AlB2-type MgB₂ (P6/mmm)
functional: DFT (r2SCAN)
mean linear expansion coefficient α at room temperature: 7.923 10⁻⁶/K
average Grüneisen parameter at room temperature: 1.272
molar heat capacity at constant pressure and 300 K: 48.69 J/(mol K)
absolute entropy at 298.15 K: 33.15 J/(mol K)
lab value: linear thermal expansion coefficient 8.1 10⁻⁶/K, heat capacity 11.59 cal/(mol K) (293 K), standard entropy 8.6 cal/(mol K) (298 K)

PdSn₂ (Fm-3m)
functional: PET-OMAD-S (machine-learned potential)
mean linear expansion coefficient α at room temperature: 13.83 10⁻⁶/K
average Grüneisen parameter at room temperature: 1.999
molar heat capacity at constant pressure and 300 K: 74.82 J/(mol K)
absolute entropy at 298.15 K: 131.43 J/(mol K)

Be (P63/mmc)
functional: PET-OMAD-S (machine-learned potential)
mean linear expansion coefficient α at room temperature: 12.77 10⁻⁶/K
average Grüneisen parameter at room temperature: 1.376
molar heat capacity at constant pressure and 300 K: 15.91 J/(mol K)
absolute entropy at 298.15 K: 8.956 J/(mol K)
lab value: linear thermal expansion coefficient 11.5 10⁻⁶/K (α), Grüneisen parameter 1.16, heat capacity 16.4 J/(mol K) (α), standard entropy 9.5 J/(mol K) (hcp, 298 K)

B₂AsP (P-4m2)
functional: DFT (r2SCAN)
mean linear expansion coefficient α at room temperature: 3.512 10⁻⁶/K
average Grüneisen parameter at room temperature: 0.794
molar heat capacity at constant pressure and 300 K: 63.32 J/(mol K)
absolute entropy at 298.15 K: 49.44 J/(mol K)

Ti4NiPt3Ge4 (P-43m)
functional: DFT (PBEsol)
mean linear expansion coefficient α at room temperature: 7.268 10⁻⁶/K
average Grüneisen parameter at room temperature: 1.570
molar heat capacity at constant pressure and 300 K: 278.5 J/(mol K)
absolute entropy at 298.15 K: 351.2 J/(mol K)

HfZrH₄ (P4/mmm)
functional: DFT (PBEsol)
mean linear expansion coefficient α at room temperature: 5.476 10⁻⁶/K
average Grüneisen parameter at room temperature: 1.291
molar heat capacity at constant pressure and 300 K: 59.052 J/(mol K)
absolute entropy at 298.15 K: 74.22 J/(mol K)

La₃Y (Pm-3m)
functional: DFT (PBEsol)
mean linear expansion coefficient α at room temperature: 7.029 10⁻⁶/K
average Grüneisen parameter at room temperature: 0.535
molar heat capacity at constant pressure and 300 K: 103.12 J/(mol K)
absolute entropy at 298.15 K: 214.88 J/(mol K)

chalcopyrite CuGaS₂
functional: DFT (r2SCAN)
mean linear expansion coefficient α at room temperature: 8.720 10⁻⁶/K
average Grüneisen parameter at room temperature: 1.130
molar heat capacity at constant pressure and 300 K: 90.36 J/(mol K)
absolute entropy at 298.15 K: 117.56 J/(mol K)
lab value: linear thermal expansion coefficient 7.7 10⁻⁶/K, heat capacity 89.2 J/(mol K) (single crystal)

Mg₄Cu₃AgSb₄ (P-43m)
functional: PET-OMAD-S (machine-learned potential)
mean linear expansion coefficient α at room temperature: 17.99 10⁻⁶/K
average Grüneisen parameter at room temperature: 1.845
molar heat capacity at constant pressure and 300 K: 293.5 J/(mol K)
absolute entropy at 298.15 K: 427.2 J/(mol K)

L12 Pd3Sn (Pm-3m)
functional: DFT (r2SCAN)
mean linear expansion coefficient α at room temperature: 13.50 10⁻⁶/K
average Grüneisen parameter at room temperature: 2.741
molar heat capacity at constant pressure and 300 K: 99.60 J/(mol K)
absolute entropy at 298.15 K: 155.76 J/(mol K)
lab value: linear thermal expansion coefficient 12.8 10⁻⁶/K (293 K)

Ru4AlSn3 (Im-3m)
functional: DFT (r2SCAN)
mean linear expansion coefficient α at room temperature: 9.220 10⁻⁶/K
average Grüneisen parameter at room temperature: 2.264
molar heat capacity at constant pressure and 300 K: 192.32 J/(mol K)
absolute entropy at 298.15 K: 252.56 J/(mol K)

B3 BeTe
functional: DFT (PBEsol)
mean linear expansion coefficient α at room temperature: 7.255 10⁻⁶/K
average Grüneisen parameter at room temperature: 0.852
molar heat capacity at constant pressure and 300 K: 41.28 J/(mol K)
absolute entropy at 298.15 K: 52.86 J/(mol K)
lab value: linear thermal expansion coefficient 7.66 10⁻⁶/K (zinc blende, 300 K)

Os₃RuSe₈ (R-3)
functional: DFT (PBEsol)
mean linear expansion coefficient α at room temperature: 6.394 10⁻⁶/K
average Grüneisen parameter at room temperature: 1.543
molar heat capacity at constant pressure and 300 K: 278.4 J/(mol K)
absolute entropy at 298.15 K: 334.3 J/(mol K)

gamma-CuI (F-43m), at 1 GPa
functional: DFT (LDA)
mean linear expansion coefficient α at room temperature: 9.914 10⁻⁶/K
average Grüneisen parameter at room temperature: 1.134
molar heat capacity at constant pressure and 300 K: 48.78 J/(mol K)
absolute entropy at 298.15 K: 85.16 J/(mol K)
lab value: CuI (F-43m) at ambient pressure: linear thermal expansion coefficient 19.2 10⁻⁶/K, heat capacity 53.4 J/(mol K) (298 K), standard entropy 96.7 J/(mol K) (298 K)

CuAgGa₂Se₄ (I-4)
functional: DFT (r2SCAN)
mean linear expansion coefficient α at room temperature: 8.345 10⁻⁶/K
average Grüneisen parameter at room temperature: 0.938
molar heat capacity at constant pressure and 300 K: 191.20 J/(mol K)
absolute entropy at 298.15 K: 308.24 J/(mol K)

chalcopyrite CuGaSe₂
functional: DFT (PBEsol)
mean linear expansion coefficient α at room temperature: 7.778 10⁻⁶/K
average Grüneisen parameter at room temperature: 0.905
molar heat capacity at constant pressure and 300 K: 95.00 J/(mol K)
absolute entropy at 298.15 K: 144.84 J/(mol K)
lab value: linear thermal expansion coefficient 13.1 10⁻⁶/K (in the basal plane, 295 K)

BeRuTi₂ (P4/mmm)
functional: DFT (PBEsol)
mean linear expansion coefficient α at room temperature: 7.564 10⁻⁶/K
average Grüneisen parameter at room temperature: 1.501
molar heat capacity at constant pressure and 300 K: 88.36 J/(mol K)
absolute entropy at 298.15 K: 93.68 J/(mol K)

CaSn3Se4 (Pm-3m)
functional: DFT (LDA)
mean linear expansion coefficient α at room temperature: 18.54 10⁻⁶/K
average Grüneisen parameter at room temperature: 2.152
molar heat capacity at constant pressure and 300 K: 201.60 J/(mol K)
absolute entropy at 298.15 K: 348.88 J/(mol K)

SiGeC₂ (P-4m2)
functional: PET-OMAD-S (machine-learned potential)
mean linear expansion coefficient α at room temperature: 2.987 10⁻⁶/K
average Grüneisen parameter at room temperature: 0.772
molar heat capacity at constant pressure and 300 K: 60.80 J/(mol K)
absolute entropy at 298.15 K: 46.44 J/(mol K)

AlLa (Pm-3m)
functional: DFT (r2SCAN)
mean linear expansion coefficient α at room temperature: 10.23 10⁻⁶/K
average Grüneisen parameter at room temperature: 1.094
molar heat capacity at constant pressure and 300 K: 48.54 J/(mol K)
absolute entropy at 298.15 K: 78.08 J/(mol K)

B₄AsP₃ (P-43m)
functional: DFT (PBEsol)
mean linear expansion coefficient α at room temperature: 3.155 10⁻⁶/K
average Grüneisen parameter at room temperature: 0.727
molar heat capacity at constant pressure and 300 K: 122.72 J/(mol K)
absolute entropy at 298.15 K: 90.80 J/(mol K)
signed birefringence (n_ε − n_ω): 0.000

face-centered cubic Ti
functional: DFT (PBEsol)
mean linear expansion coefficient α at room temperature: 8.277 10⁻⁶/K
average Grüneisen parameter at room temperature: 1.142
molar heat capacity at constant pressure and 300 K: 25.05 J/(mol K)
absolute entropy at 298.15 K: 34.53 J/(mol K)
lab value: Ti (II): standard entropy 30.6 J/(mol K) (298 K); Ti (P63/mmc): Grüneisen parameter 1.2; Ti (hcp, P63/mmc): heat capacity 25 J/(mol K) (300 K); Ti (α, hcp, P63/mmc): linear thermal expansion coefficient 8.2 10⁻⁶/K (polycrystal, 293 to 573 K)

ilmenite-type MgGeO₃ (R-3)
functional: PET-OMAD-S (machine-learned potential)
mean linear expansion coefficient α at room temperature: 7.323 10⁻⁶/K
linear thermal expansion coefficient perpendicular to the c axis at room temperature: 7.522 10⁻⁶/K
linear thermal expansion coefficient parallel to the c axis at room temperature: 6.926 10⁻⁶/K
average Grüneisen parameter at room temperature: 1.231
molar heat capacity at constant pressure and 300 K: 90.75 J/(mol K)
absolute entropy at 298.15 K: 72.25 J/(mol K)
lab value: linear thermal expansion coefficient 7.77 10⁻⁶/K (333 K, X-ray powder diffraction), linear thermal expansion coefficient 6.84 10⁻⁶/K (in the basal plane, 315 K, X-ray powder diffraction); MgGeO3 (phase not stated): standard entropy 70.5 J/(mol K) (298 K)

Ga₂O₃ (R3m)
functional: DFT (r2SCAN)
mean linear expansion coefficient α at room temperature: 7.065 10⁻⁶/K
linear thermal expansion coefficient perpendicular to the c axis at room temperature: 3.327 10⁻⁶/K
linear thermal expansion coefficient parallel to the c axis at room temperature: 14.54 10⁻⁶/K
average Grüneisen parameter at room temperature: 1.501
molar heat capacity at constant pressure and 300 K: 93.70 J/(mol K)
absolute entropy at 298.15 K: 87.50 J/(mol K)
lab value: Ga2O3 (C2/m): linear thermal expansion coefficient 7 10⁻⁶/K, linear thermal expansion coefficient 3.65 10⁻⁶/K (295 K, powder X-ray diffraction), linear thermal expansion coefficient 3.15 10⁻⁶/K (along c, 300 to 700 K), heat capacity 92.15 J/(mol K) (298.15 K); Ga2O3 (β, C2/m): standard entropy 20.31 cal/(mol K) (298 K)